We ran optB86b-vdW on CsSbSe<sub>2</sub> (space group C2/c, No. 15) and found that its net moment is 0.00 μB per atom.

We ran DFT (r2SCAN) on CaMg<sub>5</sub>Te<sub>2</sub>O<sub>12</sub> (space group P1, No. 1) and found that its density is 4.38 g/cm³, its energy above competing phases is 28 meV/atom and its cohesive energy is 4.83 eV/atom.

We ran SevenNet-0+D3(BJ) (machine-learned potential) on a two-dimensional (2D) nanosheet of In<sub>2</sub>SeS (space group R3m, No. 160) (3 ML) and found that its cleavage energy is 0.31 J/m².

We ran DFT (r2SCAN) on BaCaCoN<sub>2</sub> (space group C2/m, No. 12) and found that its largest atomic moment is 1.62 μB, its magnetisation is 0.00 T and its lead of parallel spins over the best other order is -133 meV per magnetic atom.

When Co6Ga2Se6S3 (space group F222) is calculated with DFT (r2SCAN), the net moment is 0.00 μB per atom.

When K2BC3N3 (space group Fdd2) is calculated with DFT (r2SCAN), the density is 1.74 g/cm³, the energy above competing phases is 344 meV/atom and the cohesive energy is 5.31 eV/atom. Measurements on K2BC3N3 (orthorhombic) find a density of 1.749 g/cm³ (150 K, calculated from X-ray cell).

When Ni<sub>2</sub>ZrGa (space group P6<sub>3</sub>/mmc, No. 194) is calculated with DFT (r2SCAN), the density is 8.04 g/cm³, the cohesive energy is 5.07 eV/atom and the states at Fermi level is 0.63 per eV per atom.

We ran DFT (r2SCAN) on Ag<sub>5</sub>Re<sub>3</sub>O<sub>12</sub> (space group P1, No. 1) (ISPIN = 1) and found that its density is 5.70 g/cm³ and its cohesive energy is 4.75 eV/atom.

We ran DFT (r2SCAN) on rhombohedral KIO3 (space group R3m) and found that its net moment is 0.00 μB per atom.

When Th<sub>2</sub>N<sub>2</sub>BrCl (space group P2<sub>1</sub>/m, No. 11) (+3% (001) biaxial strain, out-of-plane dimension fixed) is calculated with r²SCAN+rVV10, the mean electron mass is 0.76 electron masses.

When A15 Ta<sub>3</sub>Sn is calculated with linear response in r²SCAN, the electron-phonon coupling λ is 2.07.

We ran PET-OMat-S (machine-learned potential) on CaAl<sub>2</sub>S<sub>4</sub> (calcium thioaluminate) (space group I-4, No. 82) (remark: doubtful: it relaxed to a cell whose proportions differ from the given one's by over 8%) and found that its shear modulus (Hill average) is 12.70 GPa, its Young's modulus (Hill average) is 32.78 GPa, its elastic constant C11 is 73.23 GPa, its elastic constant C12 is 21.96 GPa, its elastic constant C13 is 21.02 GPa and its elastic constant C33 is 19.50 GPa.

When Sc4CuAu3 (space group Im-3m) is calculated with DFT (r2SCAN), the density is 9.166 g/cm³, the mean distance to the nearest neighbour is 2.906 Å, the lattice constant a is 6.711 Å, the mean distance from Au to its 8 nearest neighbours is 2.906 Å and the mean distance from Cu to its 8 nearest neighbours is 2.906 Å.

When Sr2YN2 (space group R-3m) is calculated with DFT (PBEsol), the density is 4.46 g/cm³ and the states at Fermi level is 0.17 per eV per atom.

We ran SevenNet-0 (machine-learned potential) on ScAgS<sub>2</sub> (space group P3m1, No. 156) and found that its volume is 21.1 Å³ per atom.

When a Li dopant on an Au site in A15 Ti<sub>3</sub>Au (1 out of 8) is calculated with optB86b-vdW (remark: doubtful: it includes the strain energy of another functional's geometry), the substitution energy is 2.99 eV.

When hexagonal graphite (carbon) ((0001) biaxial strain, ε = +2.4%) is calculated with r²SCAN+rVV10, the volume is 9.1 Å³ per atom. Experiment gives unstrained C (P63/mmc) a volume of 8.82 Å³/atom (diffraction).

We ran r²SCAN+rVV10 on K3Be2F7 (space group P-421m) (no spin) and found that its volume is 16.3 Å³ per atom.

When RuTe<sub>2</sub> (ruthenium ditelluride) (space group Pa-3, No. 205) is calculated with DFT (PBE), the volume is 22.3 Å³ per atom. When RuTe2 (Pa-3) is measured, the volume is 21.75 Å³/atom (diffraction).

We ran r²SCAN+rVV10 on NbW<sub>3</sub>Te<sub>6</sub>Se<sub>2</sub> (space group Pmm2, No. 25) and found that its net moment is 0.00 μB per atom.

We ran DFT (PBEsol) on HfBi (space group P4/nmm) and found that its energy of formation is -0.23 eV per atom.

When Mo3Re (space group Fm-3m) is calculated with anisotropic Eliashberg theory in r²SCAN, the superconducting temperature by anisotropic Eliashberg theory in r2SCAN is 13.6 K. In the lab, Mo3Re (phase not stated) shows a superconducting temperature of 10 K.

When Ca3NSb (space group Pm-3m) (+0.8% uniaxial strain along [001]) is calculated with DFT (PBEsol), the density is 3.815 g/cm³, the mean distance to the nearest neighbour is 2.602 Å, the shortest distance from Ca to its first shell of neighbours is 2.399 Å, the longest distance from Ca to its first shell of neighbours is 2.421 Å and the mean transverse strain is -0.130 %.

We ran DFT (PBE) on a Co dopant on a Ru site in LiRuF<sub>6</sub> (space group R-3, No. 148) (1 out of 4) and found that its lattice constant a is 5.234 Å, its lattice constant c is 13.54 Å, its mean distance from the doped site to its 6 nearest neighbours is 1.784 Å and its change in volume per atom is -3.215 %.

When Hf<sub>4</sub>TiN<sub>5</sub> (space group I4/mmm, No. 139) is calculated with PET-MAD-S 1.6 (machine-learned potential), the lowest optical phonon at the zone centre (negative if imaginary) is 70.21 cm⁻¹.

When BP (boron monophosphide) (space group I-43d, No. 220) is calculated with hybrid DFT (HSE06), the theoretical least direct gap is 1.07 eV and the density is 3.04 g/cm³. When BP (F-43m) is measured, the smallest direct gap is 4.25 eV (film, photo- and electroreflectance). When BP (cubic, F-43m) is measured, the density is 2.9 g/cm³ (298 K).

When Pb<sub>2</sub>MgS<sub>2</sub>Se (space group P-3m1, No. 164) (+3% (0001) biaxial strain, out-of-plane dimension fixed) is calculated with GW (G0W0@LDA), the theoretical band gap is 1.25 eV.

We ran DFT (r2SCAN) on a (1 1 0) slab of chalcopyrite-type zinc silicon diphosphide (slab thickness = 7.6 Å) and found that its theoretical band gap is 1.15 eV. When bulk ZnSiP2 (chalcopyrite, I-42d) is measured, the band gap is 2.07 eV (pseudodirect).

When KPbHS<sub>2</sub> (space group R3m, No. 160) is calculated with at 0 K, r²SCAN+rVV10, the largest clamped Pockels coefficient r is 12.40 pm/V, the clamped n³r in the best direction is 132.7 pm/V and the largest clamped n³r over the permittivity along the field is 13.50 pm/V.

We ran DFT (PBEsol) on CaC<sub>2</sub> (calcium acetylide) (space group I4/mmm, No. 139) (external pressure of 10 GPa) and found that its mean electron mass is 0.38 electron masses.

We ran DFT (PBEsol) on Ti2InC (space group P63/mmc) and found that its lattice constant a is 3.108 Å, its lattice constant c is 14.03 Å, its density is 6.298 g/cm³ and its mean distance to the nearest neighbour is 2.330 Å. When it is measured, a = 3.13, c = 14.06 Å (MAX phase) and the density is 6.19 g/cm³ (X-ray diffraction).

We ran r²SCAN+U on CoF<sub>3</sub> (cobalt(III) fluoride) (space group Imma, No. 74) and found that its largest altermagnetic splitting is 0.23 eV, its mean altermagnetic splitting is 0.035 eV and its lead of the best altermagnetic order over the best other is 22.7 meV per magnetic atom.